{"compound": "BaIrF6", "space_group": "R-3m", "method": "DFT (r2SCAN)", "Ir magnetic moment [μB]": 0.51}
{"compound": "TiNi12Sn3", "space_group": "P4/mmm", "method": "DFT (r2SCAN)", "width of the hyperbolic region [eV]": 0.00, "mean imaginary part of the interband dielectric function from 800 to 2500 nm": 63}
{"compound": "Al3N2P", "space_group": "I-4m2", "method": "HISS", "remark": "without LO-TO splitting", "highest Γ-point phonon frequency [cm^-1]": 709}
{"compound": "SrLaO2(O2)", "space_group": "Cm", "system": "(1 1 0)-oriented surface, outermost layer O, subsurface O and Sr, from the bulk band edges", "method": "hybrid DFT (HSE06)", "surface electron affinity (EA) [eV]": 3.8}
{"compound": "C6F4I2", "space_group": "P21/c", "system": "at p = 0.5 GPa", "method": "rVV10", "theoretical Eg [eV]": 2.6}
{"compound": "C12H14N2O7S", "space_group": "P-1", "method": "r²SCAN+rVV10", "O–S nearest-neighbor distance [Å]": 1.46}
{"compound": "BaSbSe2F", "space_group": "P-1", "method": "r²SCAN+rVV10", "electron effective mass m* [m_e]": 0.52}
{"compound": "Ce4PuS10", "space_group": "I4/m", "method": "DFT (r2SCAN)", "separation of the two highest valence bands in the VBM spin channel [eV]": 0.06}
{"compound": "TlGaO2", "space_group": "Ima2", "method": "AMSET without the carriers' screening of phonons (r²SCAN's bands fitted to HSE06's, with spin-orbit coupling)", "n-type carrier mobility at 900 K computed with AMSET [cm²/(V s)]": 4, "AMSET-calculated power factor (PF) at 900 K, maximised over electron concentration [μW/(cm K²)]": 7.6, "AMSET thermopower at n = 10¹⁹ cm⁻³ and T = 900 K [uV/K]": -466, "maximum n-type thermoelectric figure of merit at 900 K for an assumed κL": 0.46, "AMSET-calculated n-type mobility at 900 K along the axis with the second-highest mobility [cm²/(V s)]": 4, "inverse electron lifetime due to polar phonons in the impurity-free crystal at 900 K [per ps]": 660.6}
{"compound": "Ca2SiF8", "space_group": "C2/m", "method": "hybrid DFT (HSE06)", "theoretical minimum vertical gap between the valence and conduction bands [eV]": 9.57, "theoretical electronic band gap Eg with SOC included [eV]": 9.57}
{"compound": "AgIn5S8", "space_group": "C2", "observed": "AgIn5S8 (alloy, Fd-3m): band gap 1.9 eV (20 K, optical absorption edge)", "method": "hybrid DFT (HSE06)", "theoretical minimum vertical gap between the valence and conduction bands [eV]": 1.60, "theoretical electronic band gap Eg with SOC included [eV]": 1.60}
{"compound": "La2YFe3Si6", "space_group": "C2/m", "system": "shear strain of +3.38% between the [100] and [010] directions", "method": "hybrid DFT (HSE06)", "theoretical Eg [eV]": 0.0}